Simulation summary

We ran WC on neutral V_Ga (site 2 of 2) in ordered GaAl0.5In0.5O3 (#146) (40-atom cell) and found that its net spin moment of the cell is 3 μB and its largest spin moment on one atom is 0.411 μB. When Cd2MgSe3 (#119) is calculated with LDA, the hole mass (harmonic mean over directions) is 0.259 m_e. We ran r2SCAN on Th4SbTe3 (#229) and found that its volume is 28.8 Å³/atom. We ran PBEsol+DMFT at 600 K with a fixed double counting on CoGdC (#131) (double counting: fixed, kelvin: 600) and found that its magnetic ions' share of the states at the poorer edge of the gap by DMFT, taken as 0 if there is no gap or a wide band sets it is 0.0 %. When beta-Li3Sb (+0.5% uniaxial strain along [111]) is calculated with PBEsol, the lowest optical phonon at the zone centre (negative if imaginary) is 174.0 cm⁻¹. We ran r²SCAN+rVV10 on CuLuS2 (#14) and found that its density is 7.16 g/cm³, its energy above competing phases is 29 meV/atom and its cohesive energy is 5.26 eV/atom. We ran r2SCAN on Al8Fe4Ce (#139) and found that its density is 4.99 g/cm³, its energy above competing phases is -31 meV/atom, its cohesive energy is 4.31 eV/atom and its states at Fermi level is 0.53 per eV per atom. When cubic InAgCs2Cl6 (on the lattice of Cs2AgBiCl6) is calculated with PBEsol (remark: doubtful), the mean electronic relative permittivity is 3.742 and the long-wavelength refractive index (mean over directions) is 1.934. We ran HSE06 on Ba3AlSb3 (Cmce) and found that its calculated band gap is 0.98 eV. We ran HSE06 on ZrTiO4 (Pnc2) and found that its calculated least direct gap is 4.81 eV. Experiment gives ZrTiO4 (alloy, Pbcn) a band gap of 3.65 eV (diffuse reflectance at room temperature). When Na5C2N7 (#139) is calculated with the Bethe-Salpeter equation (on r²SCAN's bands), the binding energy of the lowest singlet exciton by the Bethe-Salpeter equation is 1.639 eV, the height of the first bright exciton above the lowest singlet is 1018 meV, the total oscillator strength of the first bright exciton is 1.63 per nm³, the best-polarised oscillator strength of the first bright exciton is 2.4 per nm³ and the height of the lowest singlet exciton above the lowest triplet is 1117.6 meV. When Ni5Sb (#155) is calculated with r2SCAN (remark: the magnetic order is undecided), the net moment is 0.00 μB/atom. We ran r²SCAN+rVV10 on ThPtSn (F-43m) and found that its calculated least direct gap is 0.94 eV. When VNbCrO6 (#102) is calculated with r2SCAN, the volume is 10.4 Å³/atom. When B1 TaC (+1% biaxial strain in the (001) plane, other dimensions held) is calculated with PBEsol (remark: without LO-TO splitting), the top optical phonon is 564 cm-1. We ran PET-OMAD-S (machine-learned potential) on hawleyite (CdS) (remark: without LO-TO splitting) and found that its top optical phonon is 232 cm-1. In experiments on CdS (F-43m), the highest zone-centre phonon is 246 cm⁻¹ (film, 4.1 nm, 100 K, in situ resonant Raman).